Simulation summary

ordered In₀.₅Ga₁.₅O₃ [Cm], fluorine at the oxygen position (F_{O}), 2a site at (0.99, 0, 0.68) / r2SCAN with HSE06 band edges (remark: The perfect crystal gains by a distortion that a defect or a carrier set off in another calculation, so it is probably unstable at 0 K, and these numbers are for the undistorted form) / (+/0) level relative to the valence band maximum 3.33 eV / (+/0) level's depth below the conduction band minimum 0.02 eV
diamond-cubic Si, silicon-vacancy-assisted migration of silicon-site selenium, singly positive, unpaired electrons: 1 / HSE06 (remark: The lowest form's or the saddle's largest moves, in the smaller cell and then in HSE06, add up to over 0.8 Å, so HSE06's value is less sure) / migration barrier in all three dimensions 2.07 eV / highest transition state energy for dopant hopping 1.52 eV
Fe1 Mg3 O6 [R-3] / r2SCAN+U / mean Bader basin volume V_Bader of Mg 4.7 Å^3 / mean Bader basin volume V_Bader of Fe 6.1 Å^3 / mean Bader basin volume V_Bader of O 13.7 Å^3
Ba1 Ga1 La1 [P4/nmm] / r²SCAN / average interband ε₂ between 800 and 2500 nm 29
B3 Ir2 [P6₃/mmc] / r²SCAN / Ir 5d contribution to N(E_F) in states per eV per Ir atom 0.31 / B 2p contribution to N(E_F) in states per eV per B atom 0.10
Ga5 La4 Sc1 [P4/mmm] / r²SCAN / E_form -0.62 eV/atom
CoGe [Pnma], (001) surface, 6.0 Å film / PBEsol+DMFT / maximum dynamically screened moment of a d shell in the paramagnetic state 0.189 μB / instantaneous d-shell moment (maximum over sites) 1.381 μB / QP mass enhancement 1.391
Pd1 Sb1 Sn1 [F-43m] / r²SCAN / average net Bader charge per Pd atom -0.60 e / average net Bader charge per Sn atom 0.51 e / average net Bader charge per Sb atom 0.10 e
Cu3 Sr3 Zn1 [Cmcm] / r²SCAN (remark: metallic, and in good metals electrons carry most of the heat) / B/G 2.03 / longitudinal sound velocity 3.55 km s⁻¹ / transverse speed of sound 1.94 km s⁻¹ / mean sound speed 2.16 km s⁻¹ / Debye temperature (Θ_D) 220 K / theoretical minimum κ_L 0.48 W/m·K
scheelite-type CaMoO₄, r²SCAN-relaxed geometry / QSGW with the vertex / calculated electronic band gap 6.54 eV [measured: band gap = 3.79 eV (tetragonal scheelite, powder, UV-vis diffuse reflectance)]
Be1 Te4 Zn3 [P-43m] / PBEsol / cell volume per atom 26.3 Å3/atom
B1 Mg1 Ni2 Rh1 [P4/mmm] / r²SCAN / stiffness coefficient c11 346 GPa / stiffness coefficient c12 78.5 GPa / stiffness coefficient c13 83.2 GPa / stiffness coefficient c33 412 GPa / stiffness coefficient c44 68.3 GPa / stiffness coefficient c66 58.7 GPa
Co2 Ni1 [I4₁/amd] / HSE06 / calculated electronic band gap 0.00 eV
Rh1 Ru1 Y2 [Fm-3m] / r²SCAN / average net Bader charge per Y atom 1.56 e / average net Bader charge per Ru atom -1.53 e / average net Bader charge per Rh atom -1.58 e
F6 Rb2 Th1 [P-62m] / r²SCAN / stiffness coefficient c11 70.5 GPa / stiffness coefficient c12 36.6 GPa / stiffness coefficient c13 23.4 GPa / stiffness coefficient c33 126 GPa / stiffness coefficient c44 15.9 GPa
Ag1 Y4 Zn1(110) slab [P4/mmm], d_slab = 12.5 Å / HSE06 / WF 3.00 eV